compound & space group & system & functional & remark & result & measured \\
\hline
Y$_{4}$InSnO & Cmcm, orthorhombic & - & r2SCAN meta-GGA & - & O-site V$_{zz}$ 2.75 ×10²¹ V/m²; electric field gradient asymmetry η at the oxygen nucleus 0.01; magnitude of C$_{Q}$(O) 1.70 MHz; maximum oxygen nuclear quadrupole resonance (NQR) frequency 0.511 MHz & - \\
MnCr2GeTe6 & R3 & - & HSE06 hybrid DFT & - & calculated bandgap 0.0 eV & - \\
KB$_{2}$SbO$_{6}$ & R$\bar{3}$, rhombohedral & - & optB88-vdW & - & E$_{f}$ -2.2 eV atom⁻¹ & - \\
ordered Ga$_{0.75}$Al$_{0.25}$As$_{0.5}$Sb$_{0.5}$ & P3m1, trigonal & - & DFT-LDA & - & E$_{f}$ -0.2 eV atom⁻¹ & - \\
Bi$_{2}$S$_{3}$ (bismuth sulfide) & R$\bar{3}$m, rhombohedral & - & r²SCAN+rVV10 & - & E$_{f}$ -0.4 eV atom⁻¹ & Bi2S3 (Pnma): formation enthalpy -143.1 kJ/mol (298 K, tabulated standard enthalpy of formation) \\
SrAu$_{3}$Ga$_{3}$ & Pmmn, orthorhombic & - & r2SCAN meta-GGA & - & volume 20 Å³ per atom & - \\
a-As$_{12}$Ge$_{11}$Se$_{77}$ & - & - & r²SCAN with HSE06's shift & a learned potential made the glass & n (λ = 1550 nm) 2.655 & - \\
ordered KAgSe$_{0.5}$Te$_{0.5}$ & P$\bar{6}$m2, hexagonal & - & AM05 & without LO-TO splitting & highest Γ-point phonon frequency 179 cm⁻¹ & - \\
MnAu$_{2}$Ga & Fm$\bar{3}$m, cubic & - & HSEsol & - & total magnetic moment per atom 1.1 μB/atom & - \\
GdFeGeO$_{5}$ & Pbam, orthorhombic & - & r²SCAN+U & - & mean Bader charge on gadolinium atoms 2.22 e; mean Bader charge on iron atoms 1.93 e; mean Bader charge on germanium atoms 2.49 e; mean Bader charge on oxygen atoms -1.33 e & - \\
Sc$_{6}$Al$_{2}$CO & Fm$\bar{3}$m, cubic & - & r2SCAN meta-GGA & - & free-carrier plasma energy without interband screening 3.02 eV; energy of the lowest-lying plasmon 0.64 eV; interband absorption edge 0.85 eV; transparency bandwidth above the plasmon resonance 0.21 eV; absorptance averaged over the solar spectrum in the opaque limit 52 %; T$_{lum}$ (film thickness 10 nm) 18 % & - \\
Ba$_{3}$Pt$_{4}$In$_{2}$ & C2/m, monoclinic & - & r2SCAN meta-GGA & - & σ$_{abs}$/V for a small spherical nanoparticle in water at λ = 400–700 nm 18 μm²/μm³; σ$_{abs}$/V for a small spherical nanoparticle in water at λ = 700–1350 nm 7.7 μm²/μm³ & - \\
Ca$_{3}$Zn$_{8}$In$_{3}$ & C2/m, monoclinic & Ga$_\text{In}$ (8-fold site), 1 out of 6 & optB86b-vdW & doubtful: it includes the strain energy of another functional's geometry & energy of substitution -0.1 eV & - \\
HoOBr (holmium oxybromide) & R$\bar{3}$m, rhombohedral & - & r²SCAN+rVV10 & - & calculated density 7.12 g/cm3; ΔE vs. competing phases 18 meV per atom & - \\
rhombohedral lanthanum aluminate & - & (V$_\text{La}$ + V$_\text{O}$) complex & HSE06 hybrid DFT & - & spin magnetic moment in the +2 charge state 3 μB; spin magnetic moment in the +1 charge state 2 μB; spin magnetic moment in the 0 charge state 1 μB; spin magnetic moment in the -1 charge state 0 μB; spin magnetic moment in the -2 charge state 1 μB; spin magnetic moment in the -3 charge state 0 μB & - \\
Ti$_{6}$C$_{3}$P & P2$_{1}$/m, monoclinic & - & r2SCAN meta-GGA & - & E$_{f}$ -0.9 eV atom⁻¹ & - \\
AgRhSe$_{2}$ & R$\bar{3}$m, rhombohedral & - & r2SCAN meta-GGA & doubtful: the gap is so narrow that the bands may be crossed or inverted & calculated minimum direct energy gap 0.505 eV & - \\
HgGaAlTe$_{3}$Se & P1, triclinic & - & HSE06 hybrid DFT & - & calculated bandgap 1.8 eV & - \\
Zn$_{3}$TeS$_{2}$ & Cc, monoclinic & Al$_\text{Zn}$, Wyckoff position 4a (0, 0.08, 0) & r²SCAN with HSE06 band edges & further charges may be stable & trap level E$_{t}$ − E$_{v}$ (+1/−1) 2.55 eV; trap depth E$_{c}$ − E$_{t}$ (+1/−1) 0.03 eV & - \\
ordered CdGeP$_{0.5}$Sb$_{0.5}$As & C2, monoclinic & - & DFT (PBEsol) & - & B$_{0}$ 59 GPa & - \\
MnS2 & Pnnm & (010) surface, ending in S over Mn & r2SCAN meta-GGA & - & half the trace of the surface stress tensor (tensile positive) 0.9 N/m & - \\
Ca$_{2}$MgHf$_{9}$N$_{3}$ & P$\bar{3}$m1, trigonal & - & r2SCAN meta-GGA & - & DOS within ~0.4 eV of E$_{F}$ 0.669 states/eV per atom; formation energy referenced to the Pm$\bar{3}$m phases of MgHf$_{3}$N and CaHf$_{3}$N 15.07 meV per atom & - \\
R$\bar{3}$m RbLaO$_{2}$ (10$\bar{1}$4) on a F$\bar{4}$3m SiGe (110) substrate & - & - & r²SCAN+rVV10 with HSE06 band edges & - & VBO (RbLaO$_{2}$ − SiGe) -1.73 eV; CBO (RbLaO$_{2}$ − SiGe) 2.00 eV & - \\
Mg6CuGa & Amm2 & +2.25% shear strain between [100] and [010] & DFT-LDA & doubtful: the k-mesh, or the interpolation on it, may be too coarse & DOS within ~0.2 eV of E$_{F}$ 0.287 states/eV per atom & - \\
Sr$_{2}$LaYSe$_{4}$ & P2/m, monoclinic & - & r²SCAN+rVV10 & - & elastic modulus c$_{11}$ 110 GPa; elastic modulus c$_{12}$ 31.3 GPa; elastic modulus c$_{13}$ 46.4 GPa; elastic modulus c$_{22}$ 109 GPa; elastic modulus c$_{23}$ 46.3 GPa; elastic modulus c$_{33}$ 94.7 GPa & - \\
NbW$_{3}$ & Immm, orthorhombic & - & DFT (PBEsol) & - & E$_{f}$ -0.1 eV atom⁻¹ & - \\
TiSi2-type RuAl$_{2}$ & - & +0.5% equibiaxial strain in (100) & MACE-MPA-0 (machine-learned potential) & - & volume 14 Å³ per atom & - \\
Cu3VTeS3 & R3m & holes & r²SCAN + SOC & The undoped crystal's own electrons and holes change the coefficient by 10 μV/K or more up to 10¹⁸ per cm³ at 900 K, and the second set's often at heavier doping and lower temperature too. Those values hang on the gap, and on giving electrons and holes the same relaxation time. r2SCAN usually makes a gap too narrow. HSE06 gives these bands a gap of 1.56 eV & thermopower S with 1e+18 carriers/cm³ at 300 K 436 uV/K; thermopower S with 1e+19 carriers/cm³ at 300 K 245 uV/K; thermopower S with 1e+20 carriers/cm³ at 300 K 108 uV/K; thermopower S with 1e+21 carriers/cm³ at 300 K 58 uV/K & - \\
BaAg2S2 & I4/mmm & - & GLLB-SC & - & calculated minimum direct energy gap 2.255 eV & - \\
Sc6RhZn2 & Immm & - & r2SCAN meta-GGA & - & ω$_{p}$ 1.61 eV; √⟨v_F²⟩ 1.67 ×10⁵ m/s; bulk resistivity × electron mean free path 34.7 ×10⁻¹⁶ Ω m²; lowest plasma frequency ω$_{p}$ 1.39 eV; maximum plasma energy ħω_p 1.95 eV; ρλ along the most favorable axis 26.7 ×10⁻¹⁶ Ω m² & - \\
Ru2NiCu & P4/mmm & (110) surface, 3.6 Å film & HSE06 hybrid DFT & - & calculated bandgap 0.0 eV & - \\
RbMg4Bi2Sb & P4/mmm & - & r²SCAN+rVV10 shifted to the HSE06 gap & - & long-wavelength index of refraction 3.10; ion-clamped dielectric constant 9.59; 589 nm refractive index 3.80; double refraction at long wavelengths 0.068; double refraction for 589 nm light 0.237; direct-transition absorption onset at α = 1 × 10⁴ cm⁻¹ 1.44 eV & - \\